Simulation summary

Crystal & Space group & System & Functional & Remark & Result & experiment \\
\hline
Gd2Ru3Ge5 & Ibam, No. 72 & - & DFT (r2SCAN) & - & E_f -0.66 eV per atom & - \\
GaGe2Si4As & C2/m, No. 12 & - & hybrid DFT (HSE06) & - & calculated Eg (direct) 0.69 eV & - \\
Zr2TaMoC4 & P1, No. 1 & Mo_Zr× defect (site 1 of 2), 32-atom cell, from the pure elements & DFT (r2SCAN) & - & E_form 2.17 eV & - \\
boron phosphide (BP) & P63mc, No. 186 & - & hybrid DFT (HSE06) & - & volume per atom 11.6 Å3/atom & BP (F-43m): volume 11.77 Å³/atom (diffraction) \\
Zn2HfO4 & C2/m, No. 12 & - & DFT (r2SCAN) & - & 3d-projected electron count per Zn site in the occupied bands 9.9; DOS-weighted average of E − E_VBM over occupied Zn 3d states -4.39 eV; 5d-projected electron count per Hf site in the occupied bands 1.7; DOS-weighted average of E − E_VBM over occupied Hf 5d states -3.39 eV; 2p-projected electron count per O site in the occupied bands 5.2; DOS-weighted average of E − E_VBM over occupied O 2p states -2.54 eV & - \\
monoclinic silver antimony sulfide & C2/c, No. 15 & H_i defect, in the growth that favours it most & r2SCAN with HSE06 band edges & - & formation energy with the Fermi level at midgap 1.21 eV & - \\
Sr2RhCu3 & Fmmm, No. 69 & - & DFT (r2SCAN) & - & unscreened intraband plasma energy 3.88 eV; lowest of the three principal unscreened plasma energies 3.32 eV; lowest plasmon energy 7.12 eV; solar absorptance at zero transmittance 48 %; daylight transmittance of a 10 nm film 31 %; width of the hyperbolic region 0.00 eV & - \\
Pt12ZnGa3 & P4/mmm & - & DFT (r2SCAN) & - & E_f -0.43 eV per atom & - \\
RbLiSnAs2 & C2/m & - & r2SCAN+rVV10 & - & formation energy relative to the convex hull 1 meV per atom; E_coh per atom 2.95 eV per atom; ρ 4.15 g/cm³; SOC-corrected formation energy -0.537 eV per atom & - \\
Rh(001) on Ta2O5(111) (B-type pentoxide structure) & - & - & r2SCAN+rVV10 & this method failed a lab check: a work of adhesion's change between two substrates & separation work 1.43 J/m2; work of adhesion (limited to the metal's work of cohesion) 1.43 J/m2; Young–Dupré contact angle 122 deg & - \\
FePd4Zn & P4/mmm, No. 123 & - & hybrid DFT (HSE06) & - & calculated electronic band gap 0.00 eV & - \\
Cr4Mn2Ga3C3 & C2/c, No. 15 & - & DFT (r2SCAN) & - & E_f -0.13 eV per atom & - \\
delta-Al3Ni2 & P-3m1, No. 164 & Fe_Ni defect, 1 in 18 & DFT-PBEsol & - & average DOS within approximately ±0.4 eV of the Fermi level 0.343 states/eV per atom & - \\
PbHg2ZnSe4 & Pm & - & PET-MAD-S 1.6 (machine-learned potential) & - & lowest zone-centre optic mode frequency (negative when imaginary) 17.08 cm⁻¹ & - \\
Hf3SiO8 & I-42m & O 1s core level & hybrid DFT (HSE06) & - & electron binding energy with the valence band edge Ev taken as zero 526.92 eV & - \\
LaAg2Si2 & P4/nmm, No. 129 & - & DFT (r2SCAN) & - & bulk resistivity times mean free path along the axis where the product is largest 28.4 ×10⁻¹⁶ Ω m² & - \\